Crystal; Symmetry; Case; Functional; Remark; Result; lab value
La5Se5S2; C2/m; -; r²SCAN+rVV10; -; "shear modulus 28.4 GPa; Young's modulus 74.3 GPa; Poisson ratio 0.31; density 5.52 g/cm³; hydrostatic bulk modulus 64.8 GPa; universal anisotropy index 0.42"; -
C (0001) [P63/mmc]/ScTaO4 (010) [P2/c]; -; -; r²SCAN+rVV10; this method failed a lab check: work of separation; work of separation 0.346 J/m²; -
rhombohedral KSb(PO4)2; R-3; electrons in the conduction band; r²SCAN + spin-orbit coupling; -; "Seebeck coefficient at 600 K (doping 1e+18 per cm³) -585 μV/K; Seebeck coefficient at 600 K (doping 1e+19 per cm³) -388 μV/K; Seebeck coefficient at 600 K (doping 1e+20 per cm³) -199 μV/K; Seebeck coefficient at 600 K (doping 1e+21 per cm³) -49 μV/K"; -
Tl2CdBr2F2; I4/mmm; -; r²SCAN+rVV10; -; "electron density of states mass 0.49 m_e; effective density of conduction states at 300 K 8.5e+18 per cm³; distance to the next conduction band 3.24 eV; hole mass 0.82 m_e; hole density of states mass 3.0 m_e; effective density of valence states at 300 K 1.3e+20 per cm³"; -
monoclinic Sr3RuO6; C2/m; -1.5% uniaxial strain along [100]; PET-OMat-S (machine-learned potential); -; "energy relative to the unstrained cell 1.417 meV/atom; uniaxial stress, positive in tension -2.012 GPa"; -
monoclinic Ca4Ni2CuC5; C2/m; -; r2SCAN meta-GGA; -; "quadrupole coupling size (Cu) 47.4 MHz; highest NQR line (Cu) 27.4 MHz"; -
cubic RhPSe; P213; -; PET-OMat-S (machine-learned potential); -; lowest optical phonon at the zone centre (negative if imaginary) 142.8 cm⁻¹; -
tetragonal ordered Hf0.25Zr0.5Ti0.25O2; I4/mmm; -; evGW0@r²SCAN; -; "theoretical smallest direct gap 3.536 eV; median energy of the optical transitions 9.537 eV"; -
VTeSe4; C2/m; Po substituting for Te, 1 in 6; r²SCAN+D3(BJ); -; substitution energy -0.02 eV; -
monoclinic Li2H4TeO6; C2/c; -; the RPA on parting layers (on PBEsol's orbitals, with r²SCAN+rVV10's spacing and relaxation); -; exfoliation energy by the RPA 59.9 meV/Å²; -
trigonal Sc2InAl3N6; P-3m1; +1.6% biaxial strain in the (0001) plane, other dimensions held; r2SCAN meta-GGA; -; theoretical band gap 1.64 eV; -
low-temperature argyrodite Li6AsS5I; -; -; r2SCAN meta-GGA; signs depend on the cell's orientation; "ions' part of the Pockels coefficient (r33) 1.49 pm/V; ions' part of the Pockels coefficient (r13) -1.16 pm/V; ions' part of the Pockels coefficient (r21) 1.00 pm/V; ions' part of the Pockels coefficient (r11) -1.13 pm/V; ions' part of the Pockels coefficient (r51) -0.52 pm/V; ions' part of the Pockels coefficient (r62) 0.35 pm/V"; -
Ag2GeS3; Cmc21; -; HSE06 hybrid DFT; -; theoretical band gap 1.71 eV; band gap 1.98 eV (optical absorption edge)
hexagonal ZrCuAu; P-6m2; -; r2SCAN meta-GGA; -; "shear modulus 46.6 GPa; Young's modulus 126 GPa; Poisson ratio 0.35; density 11.5 g/cm³; hydrostatic bulk modulus 137 GPa; universal anisotropy index 0.16"; -
orthorhombic Ho(CO3)(OH); P212121; -; r2SCAN meta-GGA; 4f levels left out; "energy above hull 0.0 meV/atom; density 5.74 g/cm³"; -
monoclinic RbLuBeF6; P21/m; -; r2SCAN meta-GGA; -; "nearest neighbours (Be–F) 1.53 Å; nearest neighbours (Lu–F) 2.21 Å; nearest neighbours (Rb–F) 2.81 Å"; -